Computed values

r²SCAN+rVV10 run on ordered BaTe0.5S0.5 [P6_3/mmc] finished: electrons per atom (filled shells, Ba 5p) = 6.0, band centre from the valence band top (filled shells, Ba 5p) = -12.57 eV, electrons per atom (filled shells, Te 5s) = 1.9, band centre from the valence band top (filled shells, Te 5s) = -9.22 eV, electrons per atom (filled shells, Te 5p) = 5.4, band centre from the valence band top (filled shells, Te 5p) = -0.90 eV
PBEsol + spin-orbit coupling run on OsB2 [P63/mmc] finished: electron phonon coupling lambda = 0.52, three lowest branches share of lambda = 63 %, superconducting temperature = 2.0 K, superconducting temperature anisotropic = 3.2 K, superconducting temperature by McMillan's formula = 2.4 K, superconducting temperature by Allen and Dynes formula = 2.4 K; vs observed: OsB2 (Pmmn): electron–phonon coupling constant = 0.5 (by McMillan's formula, inverted McMillan formula), superconducting temperature = 2.1 K (by heat capacity, on a single crystal)
DFT (r2SCAN) run on Au2Ga2La [I4/mmm] finished: colour CIELAB (L*) = 81, colour CIELAB (a*) = 1, colour CIELAB (b*) = 7, colour CIELAB (C*) = 7
DFT (r2SCAN) run on Cu2GeHgS3Se [Cm] finished: net moment = 0.00 μB/atom
DFT (r2SCAN) run on B2TaTi(210) [P2_1/m] finished: surface energy = 3.24 J/m2
DFT (r2SCAN) run on AlB2GaN4 [Amm2], -0.8% biaxial strain in the (001) plane (remark: without LO-TO splitting) finished: top optical phonon = 962 cm-1
DFT (r2SCAN) run on MnW7 [R-3m] finished: energy of formation = 0.08 eV/atom
DFT (r2SCAN) run on CuInPt [P4/nmm] finished: mean Bader basin volume (Pt) = 21.8 Å³, mean Bader basin volume (Cu) = 11.9 Å³, mean Bader basin volume (In) = 16.5 Å³
rSCAN run on Co3Ni2PdPt2 [Pmmm], +1.2% uniaxial strain along [001] finished: calculated band gap = 0.00 eV
DFT (r2SCAN) run on Ba2MgCu3As4 [P-4m2] finished: shear modulus = 38.3 GPa, Young's modulus = 96.5 GPa, Poisson ratio = 0.26, density = 6.25 g/cm³, hydrostatic bulk modulus = 66.7 GPa, universal anisotropy index = 0.40
r²SCAN+rVV10 run on BaMgPRu [P4/nmm], Ru-99 Mossbauer data finished: isomer shift against Ru metal (Ru) = -0.38 mm/s, quadrupole coupling (Ru) = 0.35 mm/s, field gradient Vzz (Ru) = 4.57 ×10²¹ V/m², field gradient's asymmetry (Ru) = 0.00
r²SCAN with HSE06 band edges run on B3Ca5FO9 [Cm], sulfur-for-fluorine substitution (SF) finished: zero phonon line (electron capture at charge 0) = 4.32 eV, relaxation energy (electron capture at charge 0) = 1.12 eV, mean phonon energy (electron capture at charge 0) = 59 meV, lower bound on the Huang Rhys factor (electron capture at charge 0) = 19.0, classical barrier to nonradiative capture (electron capture at charge 0) = 2.30 eV, emission peak if radiative (electron capture at charge 0) = 3.20 eV
DFT (r2SCAN) run on Co4Fe3Ge [P4/mmm] finished: magnetisation = 1.99 T, spin polarisation at Fermi level = 28 %
DFT (LDA) run on LiAlSe2 (lithium aluminum selenide) [I-42d], -2.4% uniaxial strain along [100] finished: mean electron mass = 0.38 m_e
GW (G0W0@r²SCAN) run on CrPS4 (chromium thiophosphate) [C2/m] finished: calculated least direct gap = 2.34 eV, calculated band gap with spin-orbit coupling = 2.34 eV, quasiparticle weight at valence top = 0.74, quasiparticle weight at conduction bottom = 0.75; vs observed: optical gap = 1.4 eV (optical absorption edge)
DFT-PBEsol run on α-sodium ferrite [R-3m] (remark: not the ground state; doubtful: the run may have ended in a false, metastable or unconverged electronic or spin state) finished: energy of formation = -1.39 eV/atom; vs observed: formation enthalpy = -1.81 eV/atom (trigonal, 298 K)